Computed values

rhombohedral S₂W, P = 1 GPa by r2SCAN+rVV10 => computed band-gap energy 1.1 eV [experimental value: S2W (3R, R3m) at ambient pressure: optical gap 2.07 eV]
Rb12HgU5Br36 in P-1 by r2SCAN+U => computed band-gap energy 0.3 eV
BiAlO₃ (bismuth aluminum oxide), (001) thin film, thickness t ≈ 10 Å (ordered-cell indices), La substitution at the outermost Bi sites by DFT-PBEsol => computed band-gap energy 3.0 eV
ordered GaP₀.₈Sb₀.₂ in Cm, in the Ga₅As₄Sb lattice by hybrid DFT (HSE06) => computed band-gap energy 1.0 eV
NaScTe₂ (sodium scandium telluride) in P6₃/mmc by HSE12s => computed band-gap energy 1.4 eV [experimental value: NaScTe2 (R-3m): band gap 1.2 eV (powder, optical absorption)]
Cd₇S₄Se₃ in Imm2 by SOGGA => computed band-gap energy 0.8 eV
B₃Ca₄HoO₁₀ in Cm by hybrid DFT (HSE06) (remark: 4f levels left out) => computed band-gap energy 6.2 eV
NaSr₃RuO₆ (sodium strontium ruthenium oxide) in R3̄c by hybrid DFT (HSE06) => computed band-gap energy 2.9 eV